First-principles data

Experimentally, unstrained CdSe (hexagonal, P63mc) has a band gap of 1.7 eV. DD-r2SCANH predicts that CdSe in P42/mnm (on the lattice of CdS) has a calculated minimum direct band gap of 2.459 eV.

HSE predicts that Br5ClSn2Sr in Cm has a calculated minimum direct band gap of 3.456 eV.

HSE predicts that O6SnTi2 in P-31m has a calculated minimum direct band gap of 4.032 eV.

HSE predicts that GaAlN2 in R-3m (+1.5% shear strain between [0001] and [1-100]) has a calculated minimum direct band gap of 4.141 eV.

HSE gives HgMg4Se2Te3 in R3m (+1.6% uniaxial strain along [11-20], other dimensions held) a calculated minimum direct band gap of 1.486 eV and a harmonic average of the effective mass of holes over crystal directions of 0.311 m0.

LDA predicts that a sheet of Bi2Sb2Ga2Te9 in C2/m (1 layer) has a calculated minimum direct band gap of 0.418 eV.

vdW-DF-cx gives HgS3Se2Zn4 in Imm2 (+2.4% equibiaxial strain in (100), other strain components zero) a calculated minimum direct band gap of 0.847 eV.

r²SCAN gives CuSe2Y in P2/m a calculated minimum direct band gap of 1.411 eV.

HSE06+D3(BJ) predicts that Hf3S4Se4Ti in P-3m1 (biaxial ε_∥ = +0.5%, (0001) plane) has a calculated minimum direct band gap of 0.832 eV.

HISS gives Lu2Cu2SrPbS6 in Amm2 a calculated minimum direct band gap of 3.109 eV.

WC gives BaGa2HfO6 in P4/mmm a calculated minimum direct band gap of 2.564 eV.

HSE gives Cd2Zn4S3Se3 in P3m1 a calculated minimum direct band gap of 1.733 eV and a harmonic average of the effective mass of holes over crystal directions of 0.447 m0.

PBEsol+U predicts that layered lithium cobalt oxide (uniaxially strained by +3.6% along [1-100], zero transverse strain) has a calculated minimum direct band gap of 2.830 eV.

HSE gives HgMg2PbTe4 in P3m1 a calculated minimum direct band gap of 1.548 eV.

Measurements on unstrained GeO2 (hexagonal, quartz type, P3121) find a band gap of 6.6 eV. M05 predicts that alpha-quartz GeO2 in P3121 (+6.75% shear strain between [1-100] and [11-20]) has a calculated minimum direct band gap of 6.520 eV.

GGA-PBEsol gives Au2Na2PRb2Sb in Pm a calculated minimum direct band gap of 0.769 eV.

LDA gives NaRhS2 in R-3m a calculated minimum direct band gap of 0.953 eV.

HSE gives F6InTa in R-3m a calculated minimum direct band gap of 4.919 eV.

PBEsol+SOC predicts that Ac2O3 (actinium oxide) in P-3m1 has a calculated minimum direct band gap of 3.681 eV.

r²SCAN predicts that ScIn2YN4 in R3m has a calculated minimum direct band gap of 1.820 eV.

r²SCAN predicts that Cl8HfTh in I-4m2 (biaxial ε_∥ = +1%, (110) plane) has a calculated minimum direct band gap of 3.842 eV.

M06-2X predicts that C6H3Cl3 in C2/c has a calculated minimum direct band gap of 7.285 eV.

DD-PBE0 predicts that F2Ra2Se in I4/mmm has a calculated minimum direct band gap of 4.411 eV.

As measured, Cd0.5Zn0.5S0.5Se0.5 (wurtzite, P63mc) has a band gap of 2.43 eV (film, 300 K, optical transmission). HSE gives CdSSeZn in P6_3mc (biaxial ε_∥ = -2%, (10-10) plane) a calculated minimum direct band gap of 2.269 eV, an energy relative to the unstrained structure of 6.576 meV/atom and a mean biaxial stress (tension positive) of -1.985 GPa.

Experiment gives unstrained BaTiO3 (tetragonal, P4mm) a smallest direct gap of 3.13 eV (single crystal, 298 K, from k^2 extrapolation, optical absorption edge). PBEsol+D3(BJ)-ATM gives orthorhombic barium titanate (under +5.4% shear between [001] and [010]) (remark: doubtful) a calculated minimum direct band gap of 2.304 eV.

r²SCAN gives Ge2Si3Sn in I-4m2 (pressurized to 1 GPa) a calculated minimum direct band gap of 0.391 eV.

HISS+SOC gives SSb2Zn in R3m a calculated minimum direct band gap of 1.691 eV.

PBEsol0 predicts that AlAuTi in F-43m (keeping the HfAuAl lattice) has a calculated minimum direct band gap of 1.792 eV.

HSE predicts that ordered Mg0.8Zn0.2Se in R3m (uniaxially strained by +1.5% along [1-100]) has a calculated minimum direct band gap of 2.910 eV, an energy relative to the unstrained structure of 0.971 meV/atom and a longitudinal stress in uniaxial tension (+) or compression (−) of 0.815 GPa.

Measurements on LaGaO3 (orthorhombic perovskite, Pnma) at ambient pressure find a band gap of 4.4 eV. HSE predicts that rhombohedral perovskite lanthanum gallate (pressurized to 5 GPa) has a calculated minimum direct band gap of 5.952 eV.

HSEsol gives Au2CdSe4Si in I-42m a calculated minimum direct band gap of 0.394 eV and a harmonic average of the effective mass of holes over crystal directions of 0.127 m0.

evGW0@r2SCAN gives MoSe6W2 in P-6m2 a calculated minimum direct band gap of 2.051 eV.